Values from experiment

As measured, LiCoO2 (hexagonal, ordered rocksalt, R-3m, hexagonal axes, Z = 3, 298 K) is found to have a unit-cell volume of 96.42 Å³.
As measured, CaC2 (I4/mmm, 6 atoms per cell, powder, diffraction) is found to have a unit-cell volume of 96.64 Å³.
As measured, UNi2Al3 (P6/mmm, 6 atoms per cell, 295 K, neutron powder diffraction) is found to have a unit-cell volume of 94.78 Å³.
As measured, CsNO3 (P31, Z = 9, diffraction) is found to have a unit-cell volume of 796.7 Å³.
Cu2H6Pb5CS3O21 (Pmn21, 76 atoms per cell, diffraction) was studied experimentally, and its unit-cell volume equals 941.3 Å³.
As measured, RbLuO2 (R-3m, hexagonal axes, 12 atoms per cell, diffraction) is found to have a unit-cell volume of 191.7 Å³.
KH6C3NO5 (P21/c, Z = 4, 100 K, diffraction) was studied experimentally, and its unit-cell volume equals 637.1 Å³.
Cr2Hf (MgCu2 type, Fd-3m, Z = 8, marked 1200 in table) was studied experimentally, and its unit-cell volume equals 365.5 Å³.